Formula, Symmetry, Case, Method, Remark, Calculated energy gap [eV], measured
graphite (C), P63/mmc, started as P63/mmc, GFN1-xTB (tight binding), -, 0.0, "band gap = 0.0 eV (graphite, 0 K)"
PuIn₂, P6/mmm, -, DFT-PBEsol, not the ground state, 0.0, -
Sc₄Pb₂O, I4/mmm, -, DFT-r2SCAN, -, 0.0, -
RaEu₂PdO₅, P4/mbm, -, DFT-HSE06, -, 2.3, -
Lu₂S₃, R3̄, -, HSE12+SOC, -, 3.5, "Lu2S3 (corundum, R-3c): band gap = 3.18 eV"
ZnS₁₋ₓOₓ (x = 0.033), P6₃mc, disordered solid solution, DFT-HSE06, -, 3.2, -
NiPdPuO₆, P3̄1c, -, DFT-HSE06, -, 2.0, -
Sr2Au, Fm-3m, -, N12, -, 0.0, -
Ca8Bi4H2O, I4/mmm, -, DFT-HSE06, -, 1.2, -
ZrAuZn₃, P2₁/m, -, DFT-r2SCAN, -, 0.0, -
FrScO₂, Pna2₁, -, DFT-r2SCAN, -, 3.9, -
CsSbCl₆, R3̄, -, HISS, -, 4.3, -
NaAcI4, C2/m, -, DFT-HSE06, -, 3.4, -
Rh2WO6, P321, -, r2SCANh, -, 2.2, -
ZnCN2, R-3m, -, DFT-HSE06, -, 3.4, ZnCN2 (I-42d): band gap = 4.32 eV (indirect gap)
PoS2, P-3m1, -, HSE06+D3, -, 0.9, -
Ti₃VCrN₅, R3m, (0001) plane strained biaxially by +1%, DFT-HSE06, doubtful: the cell isn't fully relaxed, 0.0, -
cinnabar HgTe, -, under uniaxial strain of -3.6% in the [0001] direction, DFT-HSE06, -, 1.3, unstrained HgTe (phase not stated): band gap = 0.0 eV (zero-gap material)
RuAsO4, I41md, -, DFT-r2SCAN, -, 0.0, -
Al₂PAs, R3̄m, (0001) plane strained biaxially by +2.4%, DFT (LDA), -, 0.0, -
InSiTe₃, P3̄1m, -, DFT-HSE06, -, 0.8, -
RbKCl₂, R3̄m, -, DFT-HSE06, -, 6.5, -
C8H10CuN4O6, P-1, -, DFT-HSE06, -, 3.3, -
TiSi₂O₆, P3̄1m, -, DFT-HSE06, -, 3.9, -